Computed values

Formula; Space group; Functional; Result; experiment
SrCo₃Ga₂; #191; DFT-r2SCAN; "magnetic moment on the strontium atom -0.12 μB; magnetic moment on the cobalt atom 1.45 μB; magnetic moment on the gallium atom -0.05 μB"; -
C₂₂H₂₂CoN₄O₆; #2; r2SCAN+rVV10; magnetic moment on the cobalt atom 2.59 μB; -
VMoCrMn; #216; DFT-r2SCAN; "magnetic moment on the vanadium atom -1.53 μB; magnetic moment on the molybdenum atom -0.71 μB; magnetic moment on the chromium atom 1.28 μB; magnetic moment on the manganese atom 1.80 μB"; -
Mo2O3F; Cmcm; r2SCAN+U; magnetic moment on the fluorine atom 0.04 μB; -
Na₂LiNpO₄; #10; r2SCAN+U; magnetic moment on the neptunium atom 1.72 μB; -
RbIrIO₆; #149; DFT-r2SCAN; magnetic moment on the iridium atom 0.44 μB; -
Rb₂VI₄Br₂; #12; r2SCAN+U+rVV10; "magnetic moment on the vanadium atom 1.20 μB; magnetic moment on the iodine atom -0.03 μB; magnetic moment on the bromine atom -0.08 μB"; -
FeRhIrAl; #216; DFT-r2SCAN; "magnetic moment on the iron atom 3.43 μB; magnetic moment on the rhodium atom 0.67 μB; magnetic moment on the iridium atom 0.60 μB"; -
Sc3TiGa4; Pmma; DFT-r2SCAN; magnetic moment on the titanium atom 1.13 μB; -
RbMnP₂S₇; #5; r2SCAN+rVV10; magnetic moment on the manganese atom 3.68 μB; -
CrSBr; #59; r2SCAN+rVV10; "magnetic moment on the chromium atom 2.78 μB; magnetic moment on the sulfur atom -0.11 μB"; ordered moment 3.09 μB (orthorhombic FeOCl-type, for Cr, 1.8 K, neutron powder diffraction)
Ce₄TiO₄Se₄; #12; DFT-r2SCAN; magnetic moment on the titanium atom 0.28 μB; -